Simulation summary

Calculations on the (101) surface of orthorhombic GeS [Pnma] (ending in half a plane of Ge over Ge and S, from the bulk band edges) with r2SCAN+rVV10 yield a valence band maximum below the vacuum level of 5.13 eV. Experimentally, GeS (orthorhombic (GeS-type, Pnma)) has a surface ionisation energy of 5.7 eV (photoemission).
Calculations on SrRh2P2 [I4/mmm] with r²SCAN yield a bulk modulus B0 of 95 GPa.
With r2SCAN+rVV10, we obtain for NH4PH2Se2 [Cmme] a formation energy relative to the convex hull of 0.0 meV per atom, a cohesive energy of 3.04 eV/atom and a density ρ of 2.53 g/cm^3.
Calculations on VClBr3 [Pmn21] (at p = 3 GPa) with r2SCAN+D3(BJ) yield a computed band gap of 0.25 eV.
With r2SCAN+rVV10, we obtain for platinum(110) [Fm-3m] on TbMg(110) [Pm-3m], lattice match 4 a work of separation per unit area of 4.88 J/m^2, a minimum distance across the interface d_min of 2.47 Å and a work function difference (Pt minus TbMg) of 1.75 eV.
Calculations on conduction electrons in TeSe2O6 [P21/c] with r2SCAN with spin–orbit coupling yield a Seebeck coefficient (1e+18 cm⁻³ doping, 600 K) of -553 uV/K, a Seebeck coefficient (1e+19 cm⁻³ doping, 600 K) of -359 uV/K, a Seebeck coefficient (1e+20 cm⁻³ doping, 600 K) of -194 uV/K and a Seebeck coefficient (1e+21 cm⁻³ doping, 600 K) of -94 uV/K.
With r²SCAN, we obtain for Nb2TaMo6 [C2/m] (-3% axial strain in the [100] direction) a longest Mo–neighbour distance in the first coordination sphere of 2.816 Å and a mean transverse strain ε_trans of 1.096 %.
Calculations on KAlPH [P63mc] with HSE yield a computed band gap of 3.11 eV.
Calculations on V3P2 [P4/m] with r²SCAN yield a bulk modulus B0 of 158 GPa.
With r²SCAN, we obtain for CaPd12 [P6/mmm] a Drude plasma energy ħΩ_p of 4.02 eV, a root-mean-square Fermi velocity of 2.91 ×10⁵ m/s, a ρ0λ product of 9.69 ×10⁻¹⁶ Ω m², a smallest intraband plasma frequency of 4.02 eV, a largest principal plasma frequency of 4.03 eV and a ρ × λ (best axis) of 8.16 ×10⁻¹⁶ Ω m².
Calculations on Sr2Zn3Sn [Fmmm] with r²SCAN yield a rigidity modulus of 24.3 GPa, an E-modulus of 60.5 GPa, a Poisson's ratio of 0.24, a density ρ of 5.14 g/cm^3, an inverse volume compressibility of 35.5 GPa and an AU of 1.6.
With HSE, we obtain for CuMnSnS4 [Imma] a computed Eg (one spin channel) of 1.28 eV.
Calculations on sodium tripolyphosphate [C2/c] with r²SCAN yield an electron density-of-states effective mass of 0.52 m_0, a Nc at 300 K of 9.3e+18 cm⁻³, a CB1–CB2 separation of 1.16 eV, a hole eff. mass of 13 m_0, a density of states effective mass of holes of 17 m_0 and a valence-band effective DOS at 300 K of 1.7e+21 cm⁻³.
With r²SCAN, we obtain for layered antiperovskite Na4OI2 an average volume per atom of 24.5 Å³ per atom. Experiment gives Na4OI2 (I4/mmm) a volume of 24.67 Å³/atom (diffraction).
With GW (G₀W₀@r2SCAN), we obtain for silver niobate [Pm-3m] a computed direct band gap of 3.14 eV, a Z_VBM of 0.73, a renormalisation factor Z at the conduction-band minimum of 0.78, a computed Eg^SOC of 2.68 eV and a computed SOC-corrected minimum direct gap of 3.02 eV. When AgNbO3 (Pbcm) is measured, the band gap is 2.8 eV (polycrystal, UV-vis absorption). When AgNbO3 (phase not stated) is measured, the band gap is 2.8 eV (approximate).
With r2SCAN+rVV10, we obtain for Ba3SrS [Pm-3m] a stiffness matrix element C11 of 31.4 GPa, a stiffness matrix element C12 of 11.6 GPa and a stiffness matrix element C44 of 10.7 GPa.
With r²SCAN, we obtain for NiAs-type IrSb a maximum phonon energy of 25 meV.
Calculations on NbMn2S6 [C2/m] with r2SCAN+rVV10 yield a bulk modulus B0 of 40 GPa.
Calculations on the (100) facet of CaScSb [I4/mmm] (film thickness 6.7 Å) with r²SCAN yield a mean nearest-neighbour (NN) spacing of 3.095 Å, a film thickness measured between the outermost atomic centers of 4.940 Å and a shortest nearest-neighbor distance of 2.991 Å.
With r2SCAN with spin–orbit coupling, we obtain for BiCuSCl2 [Cmcm] (remark: The undoped crystal's own electrons and holes change the coefficient by 10 μV/K or more up to 10¹⁹ per cm³ at 600 K and up to 10²⁰ at 900 K, and the second set's often at heavier doping and lower temperature too. Those values, of which some even have their sign reversed, hang on the gap, and on giving electrons and holes the same relaxation time. r2SCAN usually makes a gap too narrow. HSE06 gives these bands a gap of 1.26 eV) an intrinsic conductivity per unit relaxation time (σ/τ) at T = 300 K of 0.00071 ×10¹⁸ per Ω m s, an intrinsic conductivity per unit relaxation time (σ/τ) at T = 600 K of 0.16 ×10¹⁸ per Ω m s and an intrinsic conductivity per unit relaxation time (σ/τ) at T = 900 K of 1.1 ×10¹⁸ per Ω m s.
Calculations on FeBrO2 [P2/c] with r2SCAN+U yield a shortest Br–O distance of 2.07 Å and a shortest Fe–O distance of 2.08 Å.
Calculations on LaTa2O5N [P21] with r²SCAN yield a density ρ of 8.37 g/cm^3, an energy above the lowest-energy combination of other phases of 26 meV per atom and a cohesive energy of 7.36 eV/atom.
With r²SCAN, we obtain for eta-manganese(II) nitride (evaluated at temperature T = 600 K) a median phonon MFP for thermal transport of 9.0 nm, a median vg (heat carriers) of 3.1 km/s and a median heat-carrier lifetime of 3.7 ps.
Calculations on the 189Os Mössbauer parameters of AcOsAl4Si2 [P4/mmm] with r²SCAN yield an Os IS (vs. 189Ir source) of -0.65 mm/s.